Calculated properties

As measured, unstrained AgI (P6mm) has a volume of 34.45 Å³/atom (diffraction). According to PBE+D3(BJ), AgI-IV (+3% (001) biaxial strain) has an atomic volume of 30 Å3/atom.
At the DFT-HSE06 level, CsLuC2O6 [P-4m2] shows a computed energy band gap of 6.8 eV.
At the r2SCAN with the coupling to phonons level, IrLi2N [Immm] shows a r2SCAN Sommerfeld coefficient of 3.12 mJ/(mol K²).
According to DFT-HSE06, FeSrOSe [P63mc] has a computed E_g (direct) of 2.76 eV.
At the DFT-PBE level, MgSiF6 [Fm-3m] shows a computed energy band gap of 7.3 eV.
According to WC, the (001) surface of rock-salt CdO (14.1 Å thick film) has a D(E) averaged from about 0.2 eV below to about 0.2 eV above E_F of 0.058 states/eV per atom.
According to DFT-r2SCAN, BeOs3V2 [P-3m1] (spin-restricted) has a ρ_calc of 14.75 g/cm3, a cohesive energy of 6.63 eV atom⁻¹ and a Fermi-level density of states of 0.24 per eV per atom.
According to PET-OMat-S (machine-learned potential), CsCl-type AlRu (shear strain of +1.5% between the [110] and [001] directions) (remark: without LO-TO splitting) has an ω_max(Γ) of 316 cm-1.